Calculated properties

| crystal | space group | functional | remark | result | experimental value |
|---|---|---|---|---|---|
| beryllium titanium oxide (Be2TiO4) | Fdd2 | r2SCAN | - | net magnetization 0.00 μ_B/atom | - |
| Li2HgSiTe4 | I-42m | HSE06 | - | calculated smallest valence-to-conduction band separation at the same k-point 1.60 eV; crystal density 5.15 g/cm^3 | - |
| rock-salt PbSe | Fm-3m | PBEsol | without LO-TO splitting | highest optical phonon frequency at Γ 51 1/cm | zone-centre TO phonon 44 cm⁻¹ (NaCl type, 77 K) |
| molybdenum bromide (MoBr3) | C2/m | rev-vdW-DF2 | - | mean atomic volume 26.4 Å³/atom | MoBr3 (Pmmn): volume 28.53 Å³/atom (diffraction) |